With HSE06, we obtain for tetragonal MgCsSb in P4/nmm, #129 a computed direct gap E$_g$^dir of 1.43 eV, a computed E$_g$ (with SOC) of 1.11 eV and a computed minimum direct band gap with spin-orbit coupling of 1.21 eV.

In experiments on GeO2 (P3121), the formation enthalpy is -550 kJ/mol, or -1.9 eV/atom (298 K, thermochemical tables). With HSE06+D3, we obtain for alpha-quartz GeO$_2$ a formation energy per atom of -1.71 eV atom⁻¹.

Calculations on MgTa2S4 in Imm2 (at 12 GPa) with PBEsol yield a volume of 16.3 Å3/atom.

Calculations on trigonal TaPdAcO$_6$ in P$\bar{3}$1c, #163 with r²SCAN yield a formation energy per atom of -2.48 eV atom⁻¹.

Calculations on RbLiSnCl6 in P312 (+1.6% biaxial strain in the (0001) plane, other dimensions held) with r²SCAN yield a lowest ω$_{opt}$(Γ) (< 0 if imaginary) of 46.38 cm-1.

With r²SCAN, we obtain for rhombohedral ordered AgIn$_{0.5}$Ga$_{1.5}$ in R$\bar{3}$m, #166 a R(450 nm) of 84 %, a R(550 nm) of 83 %, a R(633 nm) of 83 % and a R(650 nm) of 84 %.

Calculations on monoclinic ordered In$_{0.5}$GaAl$_{0.5}$O$_3$ in C2/c, #15 (ion: Cu, by: interstitial, directions: 1) with a learned potential (on structures that it relaxed and DFT didn't) yield a copper interstitial migration energy along the most favorable pathway (machine-learning potential) of 1.762 eV.

Calculations on monoclinic ordered Cs$_{1.5}$K$_{0.5}$AgAs in Pm, #6 with r2SCAN+rVV10 yield a hull distance of 14 meV per atom, an energy of cohesion of 2.44 eV atom⁻¹ and a ρ$_{calc}$ of 4.88 g/cm^3.

With r2SCAN+rVV10, we obtain for monoclinic Gd$_3$CI$_3$ in P2$_1$/m, #11 a magnetic moment per atom of 0.00 μB/atom.

Calculations on BaPd2Sb2 in P21/m with r2SCAN+rVV10 yield an EFG V$_{zz}$ (Ba) of 1.77 ×10²¹ V/m², an electric field gradient asymmetry η at the barium nucleus of 0.15, an absolute value of the nuclear quadrupole coupling constant of barium of 10.1 MHz and a highest-frequency Ba NQR line of 5.06 MHz.

With r2SCAN+U+rVV10, we obtain for monoclinic ZrFeCl$_6$ in C2/c, #15 a magnetic moment per atom of 0.00 μB/atom.

Calculations on BaSr₃Pu₂N₆ in C2/m with HSE06 yield a computed direct gap E$_g$^dir of 1.53 eV.

With r²SCAN, we obtain for cubic Co$_3$MnN in Pm$\bar{3}$m, #221 a Mn 3d PDOS at E$_F$ (states/eV/Mn atom) of 0.050, a Co 3d PDOS at E$_F$ (states/eV/Co atom) of 0.29 and a N 2p PDOS at E$_F$ (states/eV/N atom) of 0.10.

Calculations on double perovskite MgPb$_2$TeO$_6$ in R$\bar{3}$, #148 with HSE06 yield a computed bandgap energy of 4.02 eV.

Calculations on hexagonal Ta$_4$CaO$_{11}$ in P6$_3$22, #182 (absolute temperature 300 K) with r²SCAN yield a lattice heat conductivity of 2.5 W/(m·K), an isotopically pure κ$_{ph}$ of 2.5 W/(m·K), a phonon thermal conductivity for a grain size of 100 nm of 2.0 W/(m·K), a lattice thermal diffusivity of 1.0 mm²/s, a volumetric heat capacity at constant volume of 2.42 MJ/(m³ K) and a mode-heat-capacity-weighted average anharmonic linewidth as a percentage of frequency of 3.3.

With HSE06, we obtain for the vacancy-As pair ($\mathrm{V_{Si}}$–$\mathrm{As_{Si}}$) in 4H-SiC (remark: As_Si–v_Si can rearrange into a lower defect; v_Si(-4) may not be converged; v_Si can rearrange into a lower defect) a binding energy of the complex for ($\mathrm{As_{Si}}$–$\mathrm{V_{Si}}$) (q = -3) formed from $\mathrm{As_{Si}}$ (q = +1) + $\mathrm{V_{Si}}$ (q = -4) (positive means attraction) of 1.84 eV.